Simulation summary

Formula	Space group	Case	Theory	Average volume per atom [Å³/atom]	measured
MgCd$_5$Si$_6$P$_{12}$	P1	-	HSEsol	20.8	-
LiNiCuZnSb$_2$	I2$_1$2$_1$2$_1$	-	r2SCAN+rVV10	17.3	-
ScGaBi$_2$S$_6$	Pm	-	r²SCAN	25.1	-
tellurium disulfide	R-3m	(0001) plane strained biaxially by -1%	rVV10	25.4	-
BaSr$_2$Ag$_3$O$_6$	C2/m	-	MACE-MPA-0 (machine-learned potential)	16.1	-
copper(I) azide	I4$_1$/amd	-	r2SCAN+rVV10	11.2	-
germanium(IV) fluoride	I-43m	under 2 GPa	r2SCAN+rVV10+SOC	13.3	GeF4 (I-43m) at ambient pressure: volume = 16.50 Å³/atom (diffraction)
LaAuS2	P21/m	-	GGA-PBEsol	30.3	-
ordered Si$_{0.5}$Ge$_{0.4}$Sn$_{0.1}$	Imm2	uniaxial strain ∥ [001]: +2.4%	r²SCAN	22.7	-
BaSr$_2$RhIn	P4/mmm	-	r²SCAN	35.9	-
In4Ga2SbP5	C2/m	-	PET-OMat-S (machine-learned potential)	21.0	-
PbMg$_2$Se$_2$Te	P3m1	-	SCAN	25.0	-
Hf$_3$RuRh$_2$	P4/mmm	under 8 GPa	r²SCAN	16.4	-
SrNiF6	R-3	-	r2SCAN+U	13.4	SrNiF6 (R-3m): volume = 12.02 Å³/atom (diffraction)
Ba2PtNi3	R-3m	-	HSE06	18.7	-
Sc$_3$Se$_2$S$_2$	C2/m	-	r²SCAN	21.3	-